Compound & Symmetry & System & Functional & Remark & Result & observed \\
\hline
Fe4O5 & Cmcm & - & r²SCAN+U & - & elastic shear modulus 65.4 GPa; elastic modulus 176 GPa; Poisson ratio 0.34; crystallographic density D$_x$ 5.58 g cm⁻³; bulk modulus under hydrostatic loading 187 GPa; A$_U$ 1.2 & bulk modulus 185.7 GPa (high-pressure Fe4O5, X-ray diffraction under compression) \\
SrPtZn intermetallic & P6$_3$/mmc & same cell size and shape as BaPtZn & HSE12 & - & min. optical phonon freq. at Γ (imag. as negative) 42.67 cm⁻¹ & - \\
strontium lanthanum niobium nitride Sr$_2$LaNbN$_4$ & P$\bar{4}$2$_1$c & - & an independent-particle absorption spectrum (r²SCAN, shifted to HSE06's gap) & - & calculated blueshift of the optical absorption onset from the electronic band gap 0.08 eV; optical birefringence at 589 nm 0.269; n(589 nm) 2.73 & - \\
bismuth copper sulfide Bi$_5$CuS$_8$ & C2 & - & r2SCAN & - & high-frequency dielectric constant ε$_∞$ 13.3; lattice contribution to the permittivity ε$_{latt}$ 83.2; refractive index 3.64; birefringence δ 0.495; electronic zero-frequency reflectivity R(0) 0.324; electronic polarizability α$_e$ 66.5 Å³ per formula unit & - \\
Zr$_2$Pd$_3$In intermetallic & P$\bar{3}$m1 & - & r2SCAN & - & mean Bader basin volume V$_{Bader}$ of Zr 13.8 Å^3; mean Bader basin volume V$_{Bader}$ of Pd 21.1 Å^3; mean Bader basin volume V$_{Bader}$ of In 18.8 Å^3 & - \\
Pt3Sb & I4/mmm & - & r2SCAN & - & principal component of the electric field gradient at the antimony site 4.39 ×10²¹ V/m²; EFG asymmetry (Sb) 0.00; absolute value of eQV_zz/h at the antimony nucleus 57.7 MHz; highest Sb NQR frequency 17.3 MHz & - \\
silver bismuth cadmium oxide Ag$_3$BiCd$_2$O$_6$ & C2/m & - & r2SCAN & without LO-TO splitting & highest phonon wavenumber at q = 0 (without LO–TO splitting) 577 cm⁻¹ & - \\
cesium potassium silver chloride CsK$_2$Ag$_2$Cl$_7$ & I4/mmm & - & r²SCAN+rVV10 & - & 3p orbital population per Cl atom (occupied states) 5.6; occupied Cl 3p band center relative to the Fermi level -2.27 eV & - \\
Nb$_4$Ta$_4$SiGe$_3$ & Amm2 & - & PBEsol & - & V/N 16.8 Å^3/atom & - \\
molybdenum selenide Mo$_9$Se$_{11}$ & P6$_3$/m & evaluated at temperature T = 600 K & r2SCAN & metallic, and in good metals electrons carry most of the heat; the lattice part leaves out scattering by electrons, so may be too high & phononic part of the thermal conductivity 1.1 W/m-K; monoisotopic lattice thermal conductivity 1.1 W/m-K; κ$_L$ at 100 nm grain size 0.82 W/m-K; thermal diffusivity of the lattice 0.64 mm²/s; isochoric heat capacity Cv 1.69 MJ/(m³ K); specific-heat-weighted anharmonic phonon linewidth in percent of frequency 3.6 & - \\
potassium lead plutonium sulfide K$_2$PbPuS$_4$ & P2/m & - & r²SCAN+rVV10 & - & V/N 27.1 Å^3/atom & - \\
CoBTe$_3$ & P$\bar{3}$ & - & r²SCAN+rVV10 & - & max. atomic moment 0.99 μ_B; spontaneous magnetization 0.00 T; magnitude of the spin polarization at the Fermi level 0.00 %; energy gain of the FM state over the most stable alternative spin configuration -19 meV per magnetic atom & - \\
ordered Ti$_{0.25}$Zr$_{0.75}$Rh & Pmmm & same cell size and shape as TiZr$_3$Co$_4$ & PBEsol & - & average DOS within approximately ±0.2 eV of the Fermi level 0.960 states/eV per atom & - \\
Rb$_2$Pu(BO$_3$)$_2$ & R$\bar{3}$m & - & r2SCAN & - & calculated direct band gap 1.07 eV; calculated band gap with SOC 0.93 eV & - \\
double perovskite Ba$_2$LuSbO$_6$ & - & - & r2SCAN & - & crystallographic density D$_x$ 7.574 g cm⁻³; mean nearest-neighbour distance 2.206 Å; lattice parameter a 8.365 Å; avg. NN distance at the Sb site (6 neighbors) 1.993 Å & - \\
Mg3Ru2ZnSn3 & P-62m & - & r2SCAN & - & principal component of the electric field gradient at the magnesium site 1.84 ×10²¹ V/m²; EFG asymmetry (Mg) 0.02; absolute value of eQV_zz/h at the magnesium nucleus 8.88 MHz; highest Mg NQR frequency 2.66 MHz; principal component of the electric field gradient at the ruthenium site 7.39 ×10²¹ V/m²; EFG asymmetry (Ru) 0.00 & - \\